compound; symmetry; case; method; average volume per atom [Å^3/atom]; expt.
monoclinic AgCNS; Cm; -; PET-OMAD-S (machine-learned potential); 21.7; AgCNS (C2/c): volume = 18.00 Å³/atom (293 K, diffraction)
tetragonal Mg4HfAu5; P4/mmm; -; DFT (r2SCAN); 17.9; -
monoclinic Ta8Nb2Ni; C2/m; -; PET-OMat-S (machine-learned potential); 17.6; -
monoclinic HfZrMg10; C2/m; -; DFT (r2SCAN); 22.0; -
monoclinic Zr3Ni2Ga4; C2/m; -; DFT (r2SCAN); 16.6; -
Cu2V2O7; C2/m; -; DFT (r2SCAN); 13.2; Cu2V2O7 (Fdd2): volume = 12.67 Å³/atom (diffraction)
MgRh5P; P4/mmm; -; SevenNet-l3i5 (machine-learned potential); 14.8; -
monoclinic MnAl2Sb2(PO4)6; P2_1/c; -; r²SCAN+U; 12.3; -
rhombohedral Mg3HgZnS5; R3m; under biaxial strain of +1.5% in the (11-20) plane; DFT (r2SCAN); 23.0; -
orthorhombic La4Ge2N; Cmce; -; DFT (r2SCAN); 27.7; -
tetragonal Sc8Fe3RuPd4; I4/mmm; uniaxial [001] strain of +1%; DFT (PBEsol); 16.1; -
Rb2TaSBr5; I4mm; -; DFT (PBEsol); 31.3; -